When CuMnAs (P4/nmm) is measured, the resistivity is 160 μΩ cm (film, in the basal plane, 300 K, dc transport). At the GGA-PBEsol level, tetragonal CuMnAs shows an electrical resistivity along the a axis at 300 K of 31 μΩ-cm and a ρ (I ∥ c) at 300 K of 35 μΩ-cm.

According to DD-r²SCANH, CsPbGaCl6 (space group P312) (on the lattice of CsPbInCl6) has a computed band gap of 6.53 eV.

At the r²SCAN level, Ga2Zn2Ag4Mg (space group C2/m, #12) shows a shear modulus of 20.3 GPa, a modulus of elasticity in tension of 56.4 GPa, a Poisson ratio (ν) of 0.39, a calculated density of 8.11 g/cm^3, a K of 83.2 GPa and a universal anisotropic index of 1.7.

According to r²SCAN, K3Nb3Si2O13 (space group P-62c) has a modulus of the niobium nuclear quadrupole coupling e²Qq/h of 41.3 MHz, a position of the highest-frequency peak in the niobium NQR spectrum of 6.86 MHz, an electric field gradient Vzz at Si of 2.11 ×10²¹ V/m² and a η of the EFG at Si of 0.00.